CrNiF6 (space group #148) by PBEsol => V/N 11.4 Å3/atom
Mg7Ta16VO48 (space group #69) by HSE06 => V/N 11.4 Å3/atom
RbCo2SnCl8 (space group #148) by r2SCAN+U+rVV10 => V/N 26.0 Å3/atom
Ga2Al6N4Sb3As (space group #8) by PBEsol => V/N 18.1 Å3/atom
Zn7S5Se2 (space group #12) by PBEsol => V/N 16.6 Å3/atom
C18H24CuN6O10 (space group #2) by r2SCAN+rVV10 => V/N 8.5 Å3/atom
L10 FePt by EAM (force field) => V/N 12.8 Å3/atom; vs experimental value: volume 13.70 Å³/atom (diffraction)
ordered Cs0.5K0.5FeCl4 (space group #12) by r2SCAN+U+rVV10 => V/N 31.8 Å3/atom
GdYSc2O6 (space group #31) by HSE06 => V/N 12.3 Å3/atom
Mo2PtRh (space group #65) by LDA => V/N 14.4 Å3/atom
ordered TaW0.5Mo0.5C2 (space group #38) by PET-OMat-S (machine-learned potential) => V/N 11.0 Å3/atom
AlSe (space group #194), no spin by r2SCAN+rVV10 => V/N 25.0 Å3/atom
In2GeO2 (space group I4/mmm) by PBEsol => V/N 15.9 Å3/atom
Y(SeO3)F (space group #11) by r²SCAN => V/N 16.7 Å3/atom
PtRh3 (space group #123) by HSE06 => V/N 13.9 Å3/atom
Nb4ZnGe (space group P4/mcc) by r²SCAN => V/N 16.9 Å3/atom
orthorhombic tridymite (SiO2) (space group #20) by MS-B86bl => V/N 16.0 Å3/atom; vs experimental value: volume 15.08 Å³/atom (diffraction)
Ti2FeCoNi2GaAl (space group #25) by r²SCAN => V/N 12.5 Å3/atom
NaTlTa2O7 (space group Imma) by r2SCAN+rVV10 => V/N 12.8 Å3/atom
Mo2Pd5Ir (space group #38) by LDA => V/N 14.2 Å3/atom
KHg2F6 (space group R32) by PBEsol => V/N 18.2 Å3/atom
La5Ga2As (space group #140) by r²SCAN => V/N 28.9 Å3/atom
Sr2Rh6P5 (space group #139) by r²SCAN => V/N 17.4 Å3/atom
LaPt3Ga2 (space group #191) by r²SCAN => V/N 18.3 Å3/atom